First-principles data

When unstrained Ag6GeSO8 (I41/amd) is measured, the volume is 14.42 Å³/atom (diffraction). With PBEsol, we obtain for Ag6GeSO8 (I41/amd) (+1% biaxial strain in the (001) plane) a V/N of 13.6 Å³ per atom.

With PBEsol, we obtain for Nb4Co6SiGe (P-3m1, #164) (1 + 1 superlattice) a V/N of 12.6 Å³ per atom.

With r²SCAN+U, we obtain for CrNbO4 (Pbcn) a V/N of 10.8 Å³ per atom.

Calculations on AuCdSn (F-43m, #216) with r2SCAN yield a V/N of 23.5 Å³ per atom.

With r2SCAN, we obtain for Rb2LiRhF6 (R-3m, #166) a V/N of 14.4 Å³ per atom.

With HSE06, we obtain for Sr4ZrTi3O12 (I4mm, #107) a V/N of 12.5 Å³ per atom.

With PET-OMAD-S (machine-learned potential), we obtain for K3NaC4N4 (Fmm2, #42) a V/N of 20.5 Å³ per atom.

With r2SCAN, we obtain for LaPdGa2Si (I4mm, #107) a V/N of 19.4 Å³ per atom.

With PET-OMAD-S (machine-learned potential), we obtain for SrGa3Al (I4mm, #107) a V/N of 20.8 Å³ per atom.

Calculations on PbGe2Si5 (Pmm2, #25) with SCAN+rVV10 yield a V/N of 22.4 Å³ per atom.

Calculations on Ba2PdCu (R3m, #160) with r²SCAN+rVV10 yield a V/N of 36.1 Å³ per atom.

With r2SCAN, we obtain for SrPt2Ga5 (Immm) a V/N of 18.9 Å³ per atom.